Computed values

With r2SCAN+U, we obtain for orthorhombic CsZnMnF₆ [Imma] an energy offset ΔE to the next same-spin valence band of 0.00 eV. With DFT-r2SCAN, we obtain for tetragonal Ni₂RhPtGe₂ [P4mm] a perceptual lightness L* of 77, an a* of 0.00, a b* coordinate in CIELAB colour space of 4 and a C* value in CIELAB color space of 4. With AM05, we obtain for Ga substituting for Sn in Zr6AuSn [Pm-3] (1 in 4) a DOS within ~0.4 eV of EF of 0.882 states/eV per atom. With DFT-r2SCAN, we obtain for monoclinic Nb₂V₃Si₄ [P2₁/c] a Fermi-level DOS projected onto Nb 4d orbitals (per eV per Nb atom) of 0.81, a Fermi-level DOS projected onto V 3d orbitals (per eV per V atom) of 1.30 and a Fermi-level DOS projected onto Si 3p orbitals (per eV per Si atom) of 0.085. Calculations on rhombohedral Sc₂AsTe [R3̄m] with DFT-r2SCAN yield a volumetric mass density of 5.31 g/cm³, an energy relative to competing phases of 13 meV atom⁻¹, a crystal binding energy relative to isolated atoms of 4.83 eV/atom and a Fermi-level density of states of 0.52 per eV per atom. Calculations on triclinic Cu₁₃P₂ [P1̄] with DFT-r2SCAN yield a ρλ along the worst axis of 26.9 ×10⁻¹⁶ Ω m². With DFT-r2SCAN, we obtain for triclinic NaLi₂(CO₃)₂ [P1̄] a net magnetic moment μ of 0.09 μB per atom. Calculations on Li on Zn's site in MgZn2N2 [P-3m1] (in equilibrium with the phases into which the crystal would decompose) with r2SCAN with HSE06 band edges yield an E_form (EF at midgap) of 0.62 eV. With Stillinger-Weber (force field), we obtain for monoclinic CdHgSeTe [Pm] (-1.6% uniaxial strain along [001]) (remark: without LO-TO splitting) a highest Γ-point phonon frequency of 234 cm-1. With DFT-r2SCAN, we obtain for monoclinic Y₂RhSb [P2₁/m] a stiffness coefficient c46 of 2.0 GPa. With r2SCAN+rVV10, we obtain for monoclinic C₁₂H₁₁ClN₂O₈ [C2/c] an avg. Bader charge (C) of 0.48 e, an avg. Bader charge (H) of 0.27 e, an avg. Bader charge (O) of -1.16 e, an avg. Bader charge (N) of -1.37 e and an avg. Bader charge (Cl) of 3.31 e. With DFT-r2SCAN, we obtain for tetragonal TaPt₆In [P4/mmm] a R(450 nm) of 66 %, a R(550 nm) of 59 %, a R(633 nm) of 59 % and a R(650 nm) of 59 %. Calculations on Ge₂Sb₂Te₅(0001) on a cubic GeTe(111) substrate with r2SCAN+rVV10 with HSE06 band edges yield a valence-band edge of Ge₂Sb₂Te₅ above that of GeTe of -0.420 eV and a conduction-band edge of Ge₂Sb₂Te₅ above that of GeTe of -0.369 eV. Calculations on orthorhombic C₁₀H₈CdN₆S₂ [Cmce] with r2SCAN+rVV10 yield an in-plane electron mass of 1.8 m_e, an electron density-of-states effective mass of 4.3 m_e, a Nc at 300 K of 2.2e+20 cm^-3, a gap to the next-higher conduction band of 0.03 eV, an effective hole mass of 4.6 m_e and a hole mass mh along the layers of 3.9 m_e. With r2SCAN+U, we obtain for rhombohedral Ag₂MgMnCl₆ [R3] a mh* (ab plane) of 3.9 m_e and a m*h,∥c of 7.3 m_e. Calculations on monoclinic CrPd₄Au [C2/m] with DFT-r2SCAN yield a max. atomic-sphere spin moment ms of 3.43 μB. Calculations on monoclinic Rb₃CuCd₂F₉ [C2/m] with DFT-HSE06 yield a calculated band gap Eg of 4.04 eV. Calculations on anti-Th3P4-type Y₄Sb₃ with r2SCAN+rVV10 yield a maximum phonon wavenumber of 175 cm-1, a ⟨ωph⟩ of 120 cm-1, a Debye temperature from the mean phonon frequency of 230 K, a maximum phonon gap of 7 cm-1, a zero-point energy correction of 22.3 meV atom⁻¹ and a heat capacity per unit mass at constant volume and 298 K of 0.235 J g⁻¹ K⁻¹. Calculations on orthorhombic NbRu₅ [Cmmm] with DFT-r2SCAN yield a bulk elastic modulus of 293 GPa. With MGGAC, we obtain for a sheet of Mo₂S₂SeTe (+1.6% biaxial strain in its plane) a freestanding-film absorptance A(589 nm) of 6.657 % and a freestanding-film absorptance A(193 nm) of 13.67 %. With DFT-r2SCAN, we obtain for tetragonal Zr₂GeSiTe₂ [P4̄m2] a ħω_p,a of 4.1 eV and a plasma frequency ωp along c of 1.1 eV. With r2SCAN+rVV10, we obtain for cubic Fr₂PdCl₆ [Fm3̄m] an energy above the convex hull of 0.0 meV atom⁻¹, a volumetric mass density of 4.65 g/cm³ and a ΔEf with SOC of -1.496 eV/atom. With DFT-r2SCAN, we obtain for tetragonal Co₂FeGe [P4/mmm] a principal EFG component Vzz at the Co site of 2.99 ×10²¹ V/m², an asymmetry parameter of the electric field gradient at Co of 0.55, an abs(CQ) for Co of 30.3 MHz, a highest zero-field quadrupole resonance frequency of the Co nuclei of 6.29 MHz, a principal EFG component Vzz at the Fe site of -3.59 ×10²¹ V/m² and an asymmetry parameter of the electric field gradient at Fe of 0.00. Calculations on orthorhombic Ca₂In [Pnma] (+1% biaxial strain in the (001) plane) with DFT-r2SCAN yield a length of lattice vector a of 7.324 Å, a cell length b of 5.423 Å, a unit cell dimension c of 9.882 Å, a volumetric mass density of 3.299 g/cm³, a ⟨dNN⟩ of 3.272 Å and a shortest bond length from Ca to its first coordination sphere of 3.215 Å. Experimentally, Ca2In (Pnma) has a = 7.275, b = 5.371, c = 9.99 Å (diffraction, on the paper's own axes).